DFT results

formula, space group, system, theory, remark, result, measured
Cs₃F₆KRb₂, #12, -, r2SCAN, -, energy above hull (E_hull) 13 meV atom⁻¹; cohesive energy (E_coh) 3.67 eV/atom; mass per unit volume 4.16 g/cm^3, -
YAgSe2, P-3m1, -, HSE06, -, theoretical VBM–CBM gap 1.94 eV, -
Cu₂F₇Na₂, #74, -, HSE06, -, theoretical VBM–CBM gap 0.87 eV, -
CoW, #221, -, WC, not the ground state, theoretical VBM–CBM gap 0.00 eV, -
CsCoAmSe3, Cmcm, -, r2SCAN+rVV10, -, total magnetic moment per atom 0.00 μ_B/atom, -
zinc-blende HgTe, -, (001) plane strained biaxially by -1.5%, r2SCAN+SOC, -, volume 35.0 Å3/atom, unstrained HgTe (F-43m): volume = 33.50 Å³/atom (diffraction)
Ge₆La₂Sr, #191, -, r2SCAN, -, number of electrons in occupied 5d states per La atom 2.1; normalized first moment of the occupied La 5d projected density of states about E_F -2.43 eV; number of electrons in occupied 4f states per La atom 0.2; normalized first moment of the occupied La 4f projected density of states about E_F -1.40 eV; number of electrons in occupied 4s states per Ge atom 1.4; normalized first moment of the occupied Ge 4s projected density of states about E_F -8.58 eV, -
AlBaCu, #129, -, r2SCAN+rVV10, -, bulk resistivity times mean free path along the axis where the product is largest 52.7 ×10⁻¹⁶ Ω m²; current spin polarisation P -15 %, -
Bi₂K₂Se₆Sn, #162, -, r2SCAN+rVV10 shifted to the HSE06 gap, -, theoretical excess of the optical onset over the energy gap 0.50 eV; absorption threshold for vertical transitions at α = 10 μm⁻¹ 2.79 eV; coefficient of direct absorption for 589 nm light 2.9 per μm; ideal solar cell efficiency for a 0.5 μm thick absorber with direct absorption only 18.0 %, -
GaLa₄S₂Se, #10, -, r2SCAN+rVV10, -, avg. Bader charge (La) 1.54 e; avg. Bader charge (Ga) -1.69 e; avg. Bader charge (Se) -1.45 e; avg. Bader charge (S) -1.51 e, -
BiCeK₂S₄, #10, -, r2SCAN+rVV10, -, m_e* (DOS) 0.57 m_e; conduction band effective density of states N_c at 300 K 1.1e+19 per cm³; energy difference from the first conduction band to the next with the same spin 0.44 eV; E_CBM(opposite spin) − E_CBM 0.03 eV; valence band DOS mass 16 m_e; effective valence band density of states (300 K) 1.5e+21 per cm³, -
RuTaV₂, #216, -, HSE06, -, density of states N(E) averaged over approximately E_F ± 0.2 eV 0.554 states/eV per atom; Fermi velocity averaged over the Fermi surface 5.014 10⁵ m/s, -
GePd₇, #225, -, AM05, -, formation energy from the elements -0.23 eV/atom, -
Al₂Mg₂Se₅, #164, hole transport, HSE06 with spin–orbit coupling, -, highest power factor normalised by the relaxation time at 300 K with a Seebeck coefficient of magnitude no less than 100 microvolts per K 2.5 ×10¹⁰ W/(m K² s), -
Bi₂OSe₂, #36, -, r2SCAN with spin–orbit coupling, "The undoped crystal's own electrons and holes change the coefficient by 10 μV/K or more up to 10¹⁸ per cm³ at 600 K and up to 10¹⁹ at 900 K, and the second set's often at heavier doping and lower temperature too. Those values, of which some even have their sign reversed, hang on the gap, and on giving electrons and holes the same relaxation time. r2SCAN usually makes a gap too narrow. HSE06 gives these bands a gap of 0.79 eV", Seebeck coefficient along c at zero doping and T = 300 K -325 uV/K; Seebeck coefficient along c at zero doping and T = 600 K -113 uV/K; Seebeck coefficient along c at zero doping and T = 900 K -51 uV/K, -
CsO₄Rb₂Tc, #121, -, HSE06, -, theoretical VBM–CBM gap 2.02 eV, -
AlCo₂Sn₂, #164, -, HSE06, -, density of states N(E) averaged over approximately E_F ± 0.2 eV 0.240 states/eV per atom; G_Hill 72.74 GPa; Young's modulus E in the Hill approximation 187.4 GPa; C11 230.6 GPa; C12 100.3 GPa; C13 101.5 GPa, -
Ca₃CuGe₃, #12, -, r2SCAN, -, ε_1 at 633 nm 13; imaginary part of the dielectric function at 633 nm 13, -
Pnnm Pd2B(101) on R-3 CaPdF6(01-12), -, -, r2SCAN+rVV10, this method failed a lab check: work of separation, work per unit area to separate the interface into two free surfaces 1.89 J/m², -
AsSZr₂, #160, -, r2SCAN, -, formation energy from the elements -1.43 eV/atom, -
MnNi₇, #229, at the lattice parameters of MnFe₇, AM05, -, total magnetic moment per atom 0.91 μ_B/atom, -
ZrRh2Pd, P4/mmm, -, r2SCAN, -, Zr 4d partial density of states at the Fermi level per eV per Zr atom 0.39; Rh 4d partial density of states at the Fermi level per eV per Rh atom 1.12; Pd 4d partial density of states at the Fermi level per eV per Pd atom 0.60, -
O₆Pb₂SbY, #15, -, r2SCAN, -, bulk modulus B 118 GPa, -
Sr2Au6Ga3, R-3c, "Cd substituting for Ga, 1 in 12", r2SCAN, -, unit-cell parameter a 8.515 angstrom; c lattice constant 21.96 angstrom; average of the 8 shortest interatomic distances from the doping site 2.812 angstrom; change in average atomic volume 0.999 %, -